DFT results

Formula & Space group & System & Theory & Remark & Result & experimental value \\
\hline
rhombohedral KCuCl$_2$ & R$\bar{3}$m & - & r²SCAN+rVV10 & - & electron effective mass for density of states calculations 0.67 m_0; effective density of states for electrons at T = 300 K 1.4e+19 per cm³; energy difference between the first and second conduction bands 2.86 eV; effective mass of holes 13 m_0; DOS effective mass m*$_{DOS}$ (holes) 21 m_0; hole effective density of states (Nv) at 300 K 2.5e+21 per cm³ & - \\
monoclinic B$_4$C & Cm & fluorine atom occupying a carbon lattice site, Wyckoff position 2a (0.82, 0, 0.7) & r²SCAN with HSE06 band edges & further charges may be stable & zero-phonon line (ZPL) for electron capture at q = +1 1.94 eV; Franck–Condon shift for electron capture at charge +1 1.31 eV; ⟨ħω⟩ (e⁻ capture, initial q = +1) 39 meV; Huang–Rhys factor (lower bound) for electron capture in the +1 charge state 33.3; classical nonradiative multiphonon (NMP) barrier for electron capture in charge state +1 0.08 eV & - \\
tetragonal CoPd$_6$Zn & P4/mmm & - & r²SCAN with spin–orbit coupling & - & magnetocrystalline anisotropy K 0.76 MJ/m³; magnetic anisotropy energy (MAE) 0.54 meV per magnetic atom; anisotropy field 5.7 T; magnetic hardness parameter κ 2.91; upper bound on (BH)_max 22 kJ/m³; spin part of the magnetisation 0.34 T & - \\
monoclinic MoP$_2$O$_7$ & P2$_1$/c & - & r²SCAN+U & - & slope of E$_g$ versus pressure 5.3 meV/GPa; computed dE_g/d ln V -0.42 eV; volume dependence of the magnetic moment, ∂ln m/∂ln V 0.10; bulk modulus under hydrostatic loading 80.5 GPa & - \\
HfPtAg2 & I4/mmm & - & HSE06 & - & formation energy from the elements -0.42 eV atom⁻¹ & - \\
monoclinic K$_2$CoBr$_2$Cl$_4$ & C2/m & - & r²SCAN+U+rVV10 & - & σ$_{abs}$/V for a small spherical nanoparticle in water at λ = 400–700 nm 8.7 μm²/μm³; σ$_{abs}$/V for a small spherical nanoparticle in water at λ = 700–1350 nm 18 μm²/μm³ & - \\
half-Heusler ScPdSb & - & - & r2SCAN & - & computed bandgap energy 0.33 eV & band gap = 0.23 eV \\
trigonal Zr$_2$Se & P$\bar{3}$m1 & in the Zr$_2$S lattice & HSE06 & - & lowest zone-centre optic mode frequency (negative when imaginary) 154.7 cm^-1 & - \\
tetragonal Pb$_2$LaNbO$_6$ & I4/m & - & WC & doubtful: it includes the strain energy of another functional's geometry & formation energy from the elements -2.23 eV atom⁻¹ & - \\
tetragonal Ru$_2$Si$_3$ & I4/mmm & in the Ru$_2$Al$_3$ lattice & rev-vdW-DF2 & - & DOS near E$_F$ (about ±0.2 eV) 0.912 states/eV per atom & - \\
B11 TiAu & P4/nmm & +1.6% uniaxial strain along [001] & HSE06 & - & lowest zone-centre optic mode frequency (negative when imaginary) 103.6 cm^-1 & - \\
monoclinic Sb$_6$SeTe$_8$ & C2/m & two-dimensional (2D) nanosheet, 1L & r²SCAN+rVV10 & - & VBM depth below vacuum 5.07 eV & - \\
monoclinic HgCrPoO$_6$ & C2/c & - & r2SCAN & - & occupation n_2p per O atom 4.8; O 2p-band center vs. VBM (occupied states) -3.18 eV & - \\
RbCuO2 & Cmcm & - & r2SCAN & - & closest Cu–O contact distance 1.82 Å; closest Rb–O contact distance 2.81 Å & - \\
orthorhombic BaYCuTe$_2$Se & Cmcm & neodymium atom occupying an yttrium lattice site, in the growth limit that most favours this defect & r²SCAN+rVV10 with HSE06 band edges & - & formation energy E$_f$ of the defect with charge 0 for a Fermi level at the top of the valence band 0.10 eV & - \\
cubic V$_2$WFe & Fm$\bar{3}$m & - & r2SCAN & - & crystal density 10.91 g/cm^3; mean nearest-neighbor separation 2.565 Å; a-axis length 5.924 Å; mean bond length between the W site and its 8 nearest neighbours 2.565 Å & - \\